Calculated properties

When tetragonal YbPb in P4/mmm is calculated with r2SCAN, the closest Yb–Pb contact distance is 3.36 Å.

We ran r2SCAN on the (010) surface of Y2FeC4 in Ibam (ending in Y over C) and found that its workfunction is 2.27 eV.

We ran r²SCAN with HSE06 band edges on a La vacancy in orthorhombic La(CN₂)F in Cmcm (remark: further charges may be stable) and found that its (+1/-1) CTL above the VBM is 0.56 eV, its (+1/-1) CTL below the CBM is 3.40 eV, its (-2/-3) CTL above the VBM is 1.23 eV and its (-2/-3) CTL below the CBM is 2.72 eV.

We ran r2SCAN on CaAuSn in Pnma and found that its orbital-resolved DOS at EF for Ca 3d (eV⁻¹ per Ca atom) is 0.25, its orbital-resolved DOS at EF for Au 5d (eV⁻¹ per Au atom) is 0.073, its orbital-resolved DOS at EF for Sn 5s (eV⁻¹ per Sn atom) is 0.023 and its orbital-resolved DOS at EF for Sn 5p (eV⁻¹ per Sn atom) is 0.41.

When orthorhombic Y₃FeO₆ in Cmc2₁ is calculated with r²SCAN+U, the theoretical direct gap Eg^dir is 3.41 eV.

When monoclinic Cr₄OF₁₁ in C2 is calculated with r²SCAN+U, the bulk modulus K is 50 GPa.

We ran BEEF-vdW on geikielite (magnesium metatitanate) in R-3 and found that its mean atomic volume is 10.6 Å³ per atom. In the lab, it shows a volume of 10.25 Å³/atom (diffraction).

We ran r²SCAN with spin–orbit coupling on orthorhombic Ca₃MnO₄ in Cmmm and found that its magnetocrystalline anisotropy constant is 0.013 MJ/m³ and its magnetic anisotropy energy (MAE) is 0.0084 meV per magnetic atom.

When rhombohedral In₃AlSb₄ in R-3m is calculated with MS-B86bl (remark: doubtful: it includes the strain energy of another functional's geometry), the ΔHf is 0.02 eV atom⁻¹.

We ran r²SCAN+rVV10 with HSE06 band edges on a S vacancy in orthorhombic CsSmSiS₄ in P2₁2₁2₁ (4a (0.11, 0.25, 0.85)) (remark: 4f levels left out) and found that its (+2/+1) CTL above the VBM is 1.31 eV, its (+2/+1) CTL below the CBM is 2.51 eV, its (+1/0) CTL above the VBM is 1.50 eV and its (+1/0) CTL below the CBM is 2.31 eV.

We ran r²SCAN+U+rVV10 shifted to the HSE06 gap on Rb2MoI5Br in Fmm2 and found that its n∞ is 4.81, its optical permittivity ε_opt is 23.1, its optical constant n at 589 nm is 2.04, its optical anisotropy Δn in the long-wavelength limit is 4.412, its birefringence at a wavelength of 589 nm is 0.376 and its direct optical absorption onset E_onset at 1 μm⁻¹ is 0.17 eV.

When C2H2N8O3Pb in C2/c is calculated with r²SCAN+rVV10, the average phonon frequency of the Pb atoms is 64 cm^-1, the average phonon frequency of the C atoms is 944 cm^-1, the average phonon frequency of the O atoms is 424 cm^-1, the average phonon frequency of the N atoms is 746 cm^-1 and the average phonon frequency of the H atoms is 1653 cm^-1.

When monoclinic Sr₂RhAg₂ in C2/m is calculated with r2SCAN, the electric field gradient (EFG) Vzz at rhodium nuclei is 3.90 ×10²¹ V/m² and the EFG asymmetry parameter η at the Rh site is 0.83.

We ran r2SCAN on monoclinic ZnGa₂Se₂S₂ in C2 and found that its electron effective mass at 4° from [10−1] is 0.20 m0, its electron effective mass at 22° from [101] is 0.21 m0 and its electron effective mass along b is 0.25 m0.

We ran HSE06 with spin–orbit coupling on negative charge carriers (e⁻) in orthorhombic Y₃NbO₇ in C222₁ and found that its S at carrier concentration 1e+18 cm⁻³ and T = 300 K is -565 μV K⁻¹, its S at carrier concentration 1e+19 cm⁻³ and T = 300 K is -370 μV K⁻¹, its S at carrier concentration 1e+20 cm⁻³ and T = 300 K is -195 μV K⁻¹ and its S at carrier concentration 1e+21 cm⁻³ and T = 300 K is -70 μV K⁻¹.

We ran r2SCAN on cubic K₃SbTe₃ in P2₁3 and found that its magnetization M is 0.00 μB per atom.

We ran r²SCAN+rVV10 on hexagonal Nb₃SbS₆ in P6₃22 and found that its ΔHf is -1.11 eV atom⁻¹.

We ran r2SCAN on HZO (HfZrO₄) in P2₁ and found that its average on-site force constant of Hf is 355 N/m, its average on-site force constant of Zr is 345 N/m and its average on-site force constant of O is 220 N/m.

When orthorhombic lanthanum titanium oxynitride (LaTiO₂N) in I2₁2₁2₁ is calculated with r2SCAN, the powder SHG coefficient is 7.75 pm/V, the maximum second-order NLO coefficient d for co-polarized fundamental and SH waves is 10.6 pm/V and the Miller's ratio is 0.026 pm/V.

We ran r2SCAN on the (01-11) surface of Th2COSe in P3m1 (remark: may be polar) and found that its surface energy is 0.98 J/m^2.

When F incorporated on the S sublattice in molybdenite (molybdenum disulphide) in P6₃/mmc is calculated with r²SCAN+rVV10 with HSE06 band edges (remark: The perfect crystal gains by a distortion that a defect or a carrier set off in another calculation, so it is probably unstable at 0 K, and these numbers are for the undistorted form), the (+1/0) CTL above the VBM is 0.71 eV, the (+1/0) CTL below the CBM is 0.73 eV, the (0/-1) CTL above the VBM is 1.34 eV and the (0/-1) CTL below the CBM is 0.09 eV.

When the diamond(001)–ScNi interface is calculated with r2SCAN, the interfacial energy is 2.67 J/m^2.

When trigonal HgMg₅S₃Se₃ in P3m1 is calculated with r2SCAN, the lowest q = 0 optical phonon frequency ν_opt (minus sign if imaginary) is 23.16 cm^-1.

We ran r2SCAN on SrRu2AsP in I4mm and found that its electric field gradient (EFG) Vzz at phosphorus nuclei is 0.97 ×10²¹ V/m² and its EFG asymmetry parameter η at the P site is 0.00.

We ran r2SCAN on tetragonal Fe₃Co in I4/mmm and found that its reflectivity for light of wavelength 450 nm is 51 %, its reflectivity for light of wavelength 550 nm is 55 %, its reflectivity for light of wavelength 633 nm is 57 % and its reflectivity for light of wavelength 650 nm is 57 %.

When stibivanite (VSb₂O₅) in C2/c (600 K) is calculated with r²SCAN+U, the lattice thermal conductivity κL of an individual 100 nm crystallite along the a axis is 1.2 W m⁻¹ K⁻¹, the lattice thermal conductivity along the b axis within a single 100 nm grain is 0.61 W m⁻¹ K⁻¹ and the lattice thermal conductivity along the c axis within a single 100 nm grain is 2.2 W m⁻¹ K⁻¹.

When tetragonal Ti₅TaCo₄ in P4/mmm is calculated with r2SCAN, the total DOS at the Fermi energy calculated with SOC is 0.69 per eV per atom and the cohesion energy calculated with SO coupling is 5.24 eV atom⁻¹.

When Ti4ZnGaC2 in P-6m2 is calculated with r2SCAN, the CIE 1976 lightness is 72, the CIELAB a* (+ red, − green) is 0.00, the b* (CIELAB color) is -4 and the CIE 1976 a,b chroma is 4.

When orthorhombic CsP₄N₇ in Pnma is calculated with r2SCAN, the vibrational Helmholtz energy A_vib at 50 K is 108 meV per atom, the vibrational Helmholtz energy A_vib at 100 K is 108 meV per atom, the vibrational Helmholtz energy A_vib at 200 K is 102 meV per atom, the vibrational Helmholtz energy A_vib at 298 K is 91 meV per atom, the vibrational Helmholtz energy A_vib at 600 K is 31 meV per atom and the vibrational Helmholtz energy A_vib at 1000 K is -99 meV per atom.

We ran r²SCAN+rVV10 on P6/mmm tantalum diboride (10-12) deposited on P6₃/mmc AuSn(10-11) and found that its interfacial work of separation is 2.87 J/m^2 and its shortest distance across the interface is 2.16 Å.

We ran r2SCAN on trigonal Sr₃Al₃TaSi₂O₁₄ in P321 (300 K) and found that its median mean free path (MFP) of heat-conducting phonons is 20 nm, its median group velocity vg of the heat carriers is 2.8 km/s and its median τph (heat carriers) is 6.5 ps.

When BiAuO2 in P21/m is calculated with r2SCAN, the r2SCAN-calculated ε_inf is 6.70.